Simulation summary

With r²SCAN, we obtain for PtRh5 (#65) a calculated band gap of 0.00 eV. With r²SCAN, we obtain for BaCaIn6O12Sr (#174) a calculated band gap of 2.68 eV. Calculations on NiV2Te4 (C2/m) with HSE06 yield a calculated band gap of 0.00 eV. With HSE06, we obtain for Ge2MnO7Sr2 melilite a calculated band gap of 3.45 eV. As measured, Ge2MnO7Sr2 (P-421m) has a band gap of 3.5 eV (powder, diffuse reflectance). With HSE06+D3(BJ), we obtain for bismuth diselenide (BiSe2) (#12) (+1.5% (001) biaxial strain, out-of-plane dimension fixed) a calculated band gap of 1.28 eV. With HSE06, we obtain for AlN2Ti3 MAX phase a calculated band gap of 0.00 eV. With HSE06, we obtain for In6O7Si2 (#147) a calculated band gap of 0.80 eV. With r²SCAN+rVV10, we obtain for cadmium tin diphosphide (CdSnP2) (#115) a calculated band gap of 0.34 eV. When CdSnP2 (chalcopyrite, I-42d) is measured, the band gap is 1.17 eV (direct, lowest interband transition A). With r²SCAN+SOC, we obtain for AlAsInP (#156) a calculated band gap of 1.65 eV. Calculations on Ir2SbSn (#187) with r²SCAN yield a calculated band gap of 0.00 eV. With HSE06, we obtain for CaK2O6P2 (#12) a calculated band gap of 6.57 eV. With GW (G0W0 from r²SCAN), we obtain for perovskite strontium hafnium sulfide (#62) (start: r²SCAN) a calculated band gap of 1.92 eV. Calculations on K4Np3O12Tl (#229) with r²SCAN yield a calculated band gap of 0.00 eV. With HSE06, we obtain for strontium difluoride (SrF2) (#62) a calculated band gap of 9.42 eV. Calculations on Cl2Cs2I4Nb (#139) with HSE06 yield a calculated band gap of 1.63 eV. With r²SCAN, we obtain for AgBa2Ge2O12Sc2V (#142) a calculated band gap of 2.72 eV. Calculations on H6N4NiO4 (#12) (under 6 GPa) with r²SCAN+rVV10 (remark: doubtful: two programs disagree under rev-vdW-DF2) yield a calculated band gap of 1.36 eV. With HSE06, we obtain for Ba2GaNbO6 (#225) ((111) plane strained biaxially by +3%) a calculated band gap of 4.52 eV. Calculations on CoRu7 (#225) with PBEsol yield a calculated band gap of 0.00 eV. Calculations on Au2CdSnS4 (Pmn21) (on the lattice of Au2CdGeS4) with HSE06 yield a calculated band gap of 1.63 eV. Calculations on O6Rb2TeTi (#146) with G0W0 with spin-orbit coupling yield a calculated band gap of 4.73 eV. With HSE06, we obtain for Mg2PdO4 (Imma) a calculated band gap of 2.46 eV. Calculations on ScB3O6 (C2) with HSE06 yield a calculated band gap of 6.21 eV. With HSE06, we obtain for C6H6N2OS2 (#4) a calculated band gap of 2.65 eV. With optB88-vdW, we obtain for Mo5Sc (#123) a calculated band gap of 0.00 eV. Calculations on CsCdAuS2 (Cmme) with GW (G0W0 from r²SCAN) yield a calculated band gap of 3.65 eV. As measured, CsCdAuS2 (phase not stated) has a band gap of 3.0 eV. Calculations on AuPS2 (#8) (ε_[001] = +1.6%, uniaxial) with HSE06+D3 yield a calculated band gap of 0.98 eV. Calculations on TlSr2LaS4 (P2/m) with r²SCAN+rVV10 yield a calculated band gap of 0.86 eV. Calculations on body-centered tetragonal indium metal (ε_[001] = +1%, uniaxial) with AM05 yield a calculated band gap of 0.00 eV. In the lab, unstrained In (I4/mmm) shows a band gap of 0 eV (a metal, no gap). With HSE06, we obtain for tetragonal Na3SbS4 (P-421c) a calculated band gap of 3.12 eV. Calculations on Na8Sb2S (C2/m) with HSE06 yield a calculated band gap of 0.97 eV. Calculations on rubidium bisulfide (RbHS) (#63) (+2% (001) biaxial strain, out-of-plane dimension fixed) with r²SCAN yield a calculated band gap of 3.53 eV.